First-principles data

With BEEF-vdW, we obtain for CuAu-ordered CuInS2 (P-4m2) a cell volume per atom of 22.3 Å³ per atom. When CuInS2 (I-42d) is measured, the volume is 21.04 Å³/atom (diffraction).

With r2SCAN, we obtain for a disordered solid solution of Co2MnSi0.5Sn0.5 (Fm-3m) a cell volume per atom of 12.0 Å³ per atom.

With r2SCAN+rVV10, we obtain for KTl2TbBr6 (R3) a cell volume per atom of 36.5 Å³ per atom.

Calculations on PtAg5 (P4/mmm) with EAM (force field) yield a cell volume per atom of 16.4 Å³ per atom.

Calculations on RbSrSb (P4/nmm) with PET-OMat-S+D3(BJ) (machine-learned potential) yield a cell volume per atom of 44.2 Å³ per atom.

With r2SCAN+rVV10, we obtain for Na2CrTi2Te6 (P-1) a cell volume per atom of 27.8 Å³ per atom.

Calculations on HfAuGa (F-43m) (+1% equibiaxial strain in (001)) with r2SCAN yield a cell volume per atom of 20.1 Å³ per atom.

With r2SCAN, we obtain for Sr4Pd4O11 (P1) a cell volume per atom of 13.1 Å³ per atom.